{"formula": "orthorhombic Ag(O2)F", "sg": "C222_1", "xc": "r2SCAN shifted to the HSE06 gap", "refractive index na at 589 nm": 2.15, "refractive index nb at 589 nm": 3.00, "refractive index for 589 nm light polarised parallel to the c-axis": 2.29}
{"formula": "Sr2ZnAl", "sg": "R3m", "xc": "r2SCAN+rVV10", "Zn–Al nearest-neighbor distance [Å]": 2.59, "Sr–Al nearest-neighbor distance [Å]": 3.36, "Sr–Zn nearest-neighbor distance [Å]": 3.36}
{"formula": "rhombohedral Sn4Bi2Sb", "sg": "R-3m", "xc": "r2SCAN+rVV10", "elastic shear modulus [GPa]": 26.9, "tensile modulus [GPa]": 67.8, "Poisson ratio (ν)": 0.26, "calculated density [g/cm3]": 7.97, "B [GPa]": 47.0, "universal elastic anisotropy index": 1.5}
{"formula": "Hg2NbBr5", "sg": "I4mm", "xc": "r2SCAN+rVV10", "density of states at the Fermi energy including spin-orbit interaction [per eV per atom]": 0.22}
{"formula": "brownmillerite-type Ca2Fe2O5", "xc": "r2SCAN+U and HSE06", "static dielectric constant κ": 16.5}
{"formula": "orthorhombic RhPt3Al", "sg": "Cmcm", "xc": "r²SCAN", "4d-projected local density of states at the Fermi level per eV per rhodium atom": 1.40, "5d-projected local density of states at the Fermi level per eV per platinum atom": 0.74, "3p-projected local density of states at the Fermi level per eV per aluminum atom": 0.098}
{"formula": "monoclinic K3OsBr2F6", "sg": "C2/m", "xc": "r²SCAN", "magnetic moment [μ_B/atom]": 0.00}
{"formula": "tetragonal SrAcScO4", "sg": "I4mm", "xc": "r²SCAN", "Sc NQCC (absolute value) [MHz]": 23.5, "highest-frequency Sc NQR line [MHz]": 5.04, "EFG Vzz (Ac) [×10²¹ V/m²]": -30.0, "actinium electric field gradient (EFG) asymmetry parameter": 0.00}
{"formula": "rock salt KH", "experimental value": "bulk modulus 15.6 GPa (powder, high-pressure X-ray diffraction)", "xc": "r²SCAN", "dE_g/dP [meV/GPa]": 8.9, "calculated band gap volume deformation potential [eV]": -0.13, "calculated change in the smallest direct energy gap per unit volumetric strain [eV]": -0.13, "B [GPa]": 14.5}
{"formula": "La3NiAl2O9", "sg": "P-3m1", "xc": "r2SCAN+U", "ωp [eV]": 1.12, "Fermi velocity vF (rms) [×10⁵ m/s]": 2.28, "ρ0 × λ [×10⁻¹⁶ Ω m²]": 92.0, "ħω_p,min [eV]": 0.41, "Drude plasma energy (maximum over directions) [eV]": 1.34, "ρλ product along the best axis [×10⁻¹⁶ Ω m²]": 64.8}
{"formula": "orthorhombic FrBi2F7", "sg": "Cmmm", "xc": "r2SCAN + SOC", "spin-splitting energy ΔE (VB) [meV]": 0.00, "valence-band spin-splitting strength αv [eV Å]": 0.00, "conduction-band spin splitting [meV]": 0.00, "spin-splitting strength α in the conduction band [eV Å]": 0.00}
{"formula": "Rb4In2S5", "sg": "P-1", "xc": "r2SCAN+rVV10", "elastic constant C44 [GPa]": 11.1, "elastic constant C55 [GPa]": 7.1, "elastic constant C66 [GPa]": 10.4, "elastic constant C14 [GPa]": -0.9, "elastic constant C15 [GPa]": 2.8, "elastic constant C16 [GPa]": 0.4}
{"formula": "cubic Pu3Ga", "sg": "Pm-3m", "xc": "HSE06", "remark": "not the ground state", "density of states within about 0.2 eV of the Fermi energy [states/eV per atom]": 0.591, "DOS spin polarization near EF [%]": 16.65, "max. atomic spin moment ms [μB]": 5.285}
{"formula": "Rb3TaTe2Po2", "sg": "Fmm2", "xc": "HSE06", "calculated bandgap [eV]": 1.92}
{"formula": "monoclinic Sr2CrUO6", "sg": "P2_1/c", "xc": "r2SCAN+U", "EFG Vzz (Sr) [×10²¹ V/m²]": -4.19, "strontium electric field gradient (EFG) asymmetry parameter": 0.54, "Sr NQCC (absolute value) [MHz]": 30.9, "highest-frequency Sr NQR line [MHz]": 5.03, "EFG Vzz (Cr) [×10²¹ V/m²]": -0.143, "chromium electric field gradient (EFG) asymmetry parameter": 0.51}
{"formula": "orthorhombic La4IrSn3", "sg": "Pmm2", "xc": "r²SCAN", "electronic density of states at the Fermi level N(EF) [per eV per atom]": 0.80}
{"formula": "hexagonal In2S3", "sg": "P6_1", "xc": "r2SCAN+rVV10", "avg. Bader charge (In) [e]": 1.36, "avg. Bader charge (S) [e]": -0.91}
{"formula": "hexagonal YF3", "sg": "P6_3cm", "xc": "r²SCAN", "me* in the ab plane [m₀]": 13, "electron mass parallel to the c-axis [m₀]": 4.1}
{"formula": "hexagonal CaAuP", "sg": "P6_3/mmc", "xc": "Meep, on r2SCAN", "wire-grid polarizer extinction ratio at 248 nm [dB]": 29.4, "wire-grid transmission for the passed polarisation at 248 nm [%]": 44}
{"formula": "tetragonal Mg3Ni", "sg": "P4_2/mnm", "xc": "r²SCAN", "unscreened Drude plasma energy [eV]": 4.18, "lowest principal unscreened plasma frequency [eV]": 3.84, "energy of the lowest-lying plasmon [eV]": 11.19, "Q_LSP (−ε′/ε″) at 633 nm": 0.22, "solar absorptance at zero transmittance [%]": 33, "T_lum (film thickness 10 nm) [%]": 23}
{"formula": "tetragonal Ba4AgGa", "sg": "P4/mmm", "xc": "r2SCAN+rVV10", "ωp [eV]": 2.39, "Fermi velocity vF (rms) [×10⁵ m/s]": 3.67, "ρ0 × λ [×10⁻¹⁶ Ω m²]": 34.2, "ħω_p,min [eV]": 0.96, "Drude plasma energy (maximum over directions) [eV]": 2.85, "ρλ product along the best axis [×10⁻¹⁶ Ω m²]": 24.4}
{"formula": "tetragonal SbPS", "sg": "P4/nmm", "case": "on the lattice of SbPSe", "xc": "rev-vdW-DF2", "density of states within about 0.2 eV of the Fermi energy [states/eV per atom]": 0.368}
{"formula": "rhombohedral GaRhF6", "sg": "R-3", "xc": "r²SCAN", "dE_g/dP [meV/GPa]": 58.6, "calculated band gap volume deformation potential [eV]": -2.96, "calculated change in the smallest direct energy gap per unit volumetric strain [eV]": -2.96, "B [GPa]": 50.5}
{"formula": "triclinic K3Tl2US6", "sg": "P-1", "xc": "r2SCAN+rVV10", "electron m* (∥ a) [m₀]": 1.9}